Calculated properties

When the InGaNAs(11-20) surface in R3m (thickness t = 7.4 Å) is calculated with DFT-LDA, the surface ionisation energy is 5.0 eV.
We ran r2SCAN with HSE06 band edges on a vacancy on the Si sublattice (V_Si) in wurtzite-stannite Cu2MgSiSe4 (remark: further charges may be stable) and found that its transition level ε(+2/+1) measured from the VBM is 0.28 eV, its transition level ε(+2/+1) measured down from the CBM is 1.83 eV, its transition level ε(-2/-3) measured from the VBM is 1.81 eV and its transition level ε(-2/-3) measured down from the CBM is 0.29 eV.
When CrCoRh6 in P4/mmm is calculated with r2SCAN meta-GGA, the chromium 3d occupation number per atom is 4.9, the occupied Cr 3d band center relative to the Fermi level is -2.26 eV, the cobalt 3d occupation number per atom is 7.5, the occupied Co 3d band center relative to the Fermi level is -2.92 eV, the rhodium 4d occupation number per atom is 8.2 and the occupied Rh 4d band center relative to the Fermi level is -3.01 eV.
We ran r2SCAN+U on Sr2La2CoW2O12 in R-3m and found that its average Bader volume of Sr is 16.3 Å^3, its average Bader volume of La is 17.6 Å^3, its average Bader volume of Co is 8.1 Å^3, its average Bader volume of W is 8.4 Å^3 and its average Bader volume of O is 12.4 Å^3.
When N on O's site in Al2SiO5 in Pnnm (site 4g at 0.42 0.64 0) is calculated with r2SCAN with HSE06 band edges (remark: further charges may be stable), the transition level ε(+2/0) measured from the VBM is 0.99 eV, the transition level ε(+2/0) measured down from the CBM is 5.84 eV, the acceptor ionization energy (0/-1) is 2.81 eV and the transition level ε(0/-1) measured down from the CBM is 4.02 eV.
When S on Ga's site in Lu5GaS9 in P-1 is calculated with r2SCAN with HSE06 band edges (remark: further charges may be stable), the number of unpaired spins in charge state +3 is 0.00, the number of unpaired spins in charge state +1 is 0.00, the number of unpaired spins in charge state 0 is 1 and the number of unpaired spins in charge state -1 is 0.00.
We ran HSE06 hybrid DFT on RbIrS2 in R3m and found that its calculated band gap is 2.3 eV.
We ran r2SCAN meta-GGA on Zr4Zn3Al in P4/mmm and found that its reflectance at 450 nm is 54 %, its reflectance at 550 nm is 50 %, its reflectance at 633 nm is 53 % and its reflectance at 650 nm is 54 %.
When Rb6I2BrCl3 in C2/m is calculated with r2SCAN+rVV10 shifted to the HSE06 gap, the direct absorption edge (α = 1 μm⁻¹) is 5.08 eV, the calculated E_onset − Eg is 0.15 eV, the direct absorption edge (α = 10 μm⁻¹) is 6.19 eV, the α at 589 nm (direct transitions only) is 0.00 per μm and the photovoltaic efficiency limit of a 0.5 μm film from direct optical transitions is 0.0 %.
We ran r2SCAN meta-GGA on Ag4AuZn8 in Pmm2 and found that its resistivity × MFP, worst axis is 18.2 ×10⁻¹⁶ Ω m².
We ran r2SCAN, at 300 K with vibrations on YTi4N6 in Cmcm and found that its r2SCAN volume at 300 K including vibrational effects is 10.62 Å3/atom.
We ran DFT-LDA on a Ga atom occupying a Si lattice site (Ga_Si) in HfPtSi in Pnma (site fraction 1/8) (remark: doubtful: it includes the strain energy of another functional's geometry) and found that its substitutional energy is 0.8 eV.
When Y3AsS6 in Cmc21 is calculated with r2SCAN meta-GGA (remark: has imaginary modes), the ion-clamped dielectric constant is 6.60, the ionic contribution to the dielectric constant is 7.79, the refr. index is 2.57, the linear birefringence is 0.126, the below-gap reflectance is 0.193 and the electronic polarizability is 37.1 Å³ per formula unit.
When NaLiTe in Pnma is calculated with r2SCAN meta-GGA, the bulk modulus K is 26 GPa.
When Rh2SbAs in Pmn21 is calculated with r2SCAN meta-GGA, the average Bader volume of Rh is 16.5 Å^3, the average Bader volume of Sb is 18.9 Å^3 and the average Bader volume of As is 16.5 Å^3.
When FeNiP in I-4m2 is calculated with r2SCAN meta-GGA, the bandwidth of hyperbolic dispersion is 0.00 eV and the mean interband ε″ (800–2500 nm) is 41.
We ran r2SCAN+U+rVV10 on Tl2SrVCl6 in R-3 and found that its EFG tensor eigenvalue Vzz for Tl is 4.43 ×10²¹ V/m², its EFG asymmetry parameter η at the Tl site is 0.00, its EFG tensor eigenvalue Vzz for Sr is 3.23 ×10²¹ V/m², its EFG asymmetry parameter η at the Sr site is 0.00, its magnitude of CQ(Sr) is 23.9 MHz and its frequency of the uppermost Sr NQR line is 3.98 MHz.
We ran the Wannier-Mott model (on r2SCAN's masses and permittivity) on wurtzite MgTe in P63mc (remark: by the Wannier-Mott model) and found that its calculated exciton binding energy Eb accounted for in the optical band gap is 0.08 eV.
When Cs2TlCaCl5 in P4/mmm is calculated with r2SCAN+rVV10, the EFG tensor eigenvalue Vzz for Cs is -3.89 ×10²¹ V/m², the EFG asymmetry parameter η at the Cs site is 0.00, the magnitude of CQ(Cs) is 0.323 MHz, the frequency of the uppermost Cs NQR line is 0.069 MHz, the EFG tensor eigenvalue Vzz for Tl is -13.7 ×10²¹ V/m² and the EFG asymmetry parameter η at the Tl site is 0.00.
We ran r2SCAN meta-GGA on Al4Si3O12 in I-42d and found that its calculated band gap is 6.4 eV.
We ran r2SCAN with HSE06 band edges on a Cu self-interstitial (Cu_i) in NdCuS2 in P21/c (remark: further charges may be stable; 4f levels left out) and found that its transition level ε(+1/-1) measured from the VBM is 2.01 eV and its transition level ε(+1/-1) measured down from the CBM is 0.06 eV.
We ran HSE06 with spin–orbit coupling on HgSnSe in P3m1 and found that its ni(300 K) is 1.9e+20 per cm³, its ni(600 K) is 2.3e+20 per cm³ and its ni(900 K) is 2.9e+20 per cm³.
When InSiTe in R-3m is calculated with r2SCAN+rVV10, the nearest-neighbour Si–Si distance is 2.47 Å, the shortest In–Si distance is 2.58 Å and the shortest In–Te distance is 2.80 Å.
When C6H10Cl4N4Pt in P-1 (P = 2 GPa) is calculated with HSE06+D3, the volume per atom is 11 Å3/atom. Measurements on C6H10Cl4N4Pt (P-1) at ambient pressure find a volume of 12.15 Å³/atom (293 K, diffraction).